DFT results

Formula, Space group, Case, Functional, Remark, Result, measured
film of PbTiO3(210) (P4mm) on Nb2Se9(001) (P-1), -, -, r2SCAN+rVV10, -, ideal work of separation 0.45 J/m²; shortest interfacial contact distance 2.13 Å; interface dipole barrier 0.09 eV, -
cubic Li3MgNiZn3P4, P-43m, -, r2SCAN, -, ρ 3.83 g/cc; energy relative to competing phases 119 meV atom⁻¹; atomization energy per atom 2.97 eV per atom; density of states at the Fermi level 0.35 per eV per atom, -
tetragonal CdSn3Te4, P4/mmm, -, PBEsol, -, single-crystal elastic constant C33 116.1 GPa; single-crystal elastic constant C44 13.06 GPa; Poisson's ratio from the Hill-averaged bulk and shear moduli 0.282; polycrystalline longitudinal elastic wave velocity v_l 3.481 km s⁻¹; S-wave velocity of the polycrystalline material 1.917 km s⁻¹; Debye temperature from elastic constants 204.7 K, -
hexagonal perovskite Ba3MgSb2O9, -, -, revPBE, -, low-frequency dielectric constant 26, "static permittivity 21.5 (ceramic, at 5.1 GHz)"
orthorhombic CsCoScSe3, Cmcm, -, r2SCAN+rVV10, -, electron DOS effective mass 5.8 m_e; conduction-band effective DOS at 300 K 3.5e+20 per cm³; CB1–CB2 separation within the CBM spin channel 0.00 eV; hole effective mass m_h* 0.79 m_e; hole DOS effective mass 1.9 m_e; valence-band effective DOS at 300 K 6.4e+19 per cm³, -
Sc3GaO6, Ia-3, -, r2SCAN, -, ρ 4.38 g/cc; energy relative to competing phases 45 meV atom⁻¹; atomization energy per atom 6.57 eV per atom, -
monoclinic As2O2S, P21/c, -, r2SCAN+rVV10, -, ΔH_f -0.8 eV per atom, -
triclinic C11H13NO3S, P-1, -, r2SCAN+rVV10, -, main component V_zz of the EFG tensor at N -9.18 ×10²¹ V/m²; η_Q(N) 0.19; abs(C_Q) for N 4.54 MHz; N NQR frequency ν_NQR (highest line) 3.62 MHz; main component V_zz of the EFG tensor at S 5.81 ×10²¹ V/m²; η_Q(S) 0.12, -
trigonal ordered ZnSe0.5S0.5, P3m1, -, r2SCAN, -, specific heat c at T = 300 K 0.386 J/g·K, -
SnSeS, P63mc, -, r2SCAN + SOC, -, VB spin splitting 0.00 meV; spin splitting of the conduction band 0.00 meV; conduction-band spin-splitting coefficient α 0.06 eV Å, -
orthorhombic La3As2O, Pnma, (1 0 1) facet, r2SCAN+rVV10, -, workfunction 3.0 eV, -
orthorhombic Cu2GeS3, Cmc21, -, r2SCAN, -, computed smallest valence-to-conduction band gap at the same k-point 0.702 eV, Cu2GeS3 (Cc): band gap 1.59 eV (exciton photoluminescence)
BaCaLa2, P4mm, -, r2SCAN, -, main component V_zz of the EFG tensor at Ba -6.14 ×10²¹ V/m²; η_Q(Ba) 0.00; abs(C_Q) for Ba 35.1 MHz; Ba NQR frequency ν_NQR (highest line) 17.5 MHz, -
orthorhombic NaSnP, Pnma, -, r2SCAN+rVV10, -, V/N 25 Å³/atom, -
orthorhombic Co2(TeO3)F2, Pnma, "(0 1 0) facet, terminated by a half layer of TeO, with O beneath, from the bulk band edges", HSE06, -, surface electron affinity χ 1.9 eV, -
tetragonal ordered CuIn0.5Ga0.5Se2, I-42m, -, r2SCAN, -, cell length a 5.709 Å; lattice parameter c 11.35 Å; ρ 5.632 g/cc; average nearest-neighbor distance 2.441 Å, -
triclinic C11H13FN2O5, P-1, -, r2SCAN+rVV10, -, ΔH_f -0.4 eV per atom, -
orthorhombic SrNi2ZnF8, Cmmm, "(0 1 0) facet, 10.5-Å-thick slab", r2SCAN+rVV10, -, specific surface energy 0.6 J/m², -
ScSbSe3, R3m, -, HSE06 + SOC, -, intrinsic carrier density at 600 K 3e+15 per cm³; intrinsic carrier density at 900 K 1.4e+17 per cm³, -
MnTiCu, P4/nmm, -, MGGAC, -, "near-Fermi-level density of states (DOS, window half-width ≈ 0.2 eV) 0.655 states/eV per atom", -
trigonal Sr6PdPt2, P-31m, -, r2SCAN, -, V/N 38 Å³/atom, -
monoclinic Sr3Zn8Ga3, C2/m, -, r2SCAN, -, Sr 4d partial density of states at the Fermi level per eV per Sr atom 0.56; Zn 3d partial density of states at the Fermi level per eV per Zn atom 0.008; Ga 4s partial density of states at the Fermi level per eV per Ga atom 0.040; Ga 4p partial density of states at the Fermi level per eV per Ga atom 0.47, -
tetragonal ordered CdTe0.25Se0.5S0.25, I-42m, "Te vacancy defect (VTe), Δμ at the growth limit of lowest defect ΔH_f", r2SCAN+rVV10 with HSE06 band edges, further charges may be stable, defect formation energy of the +2 charge state for E_F at the valence band edge -0.23 eV; defect formation energy of the 0 charge state for E_F at the valence band edge 1.76 eV, -
orthorhombic BaFe2Nb2O9, Fmm2, -, r2SCAN+U, -, n(O 2p) per atom summed over filled states 5.0; centre of gravity of the occupied O 2p states with respect to the top of the valence band -2.67 eV, -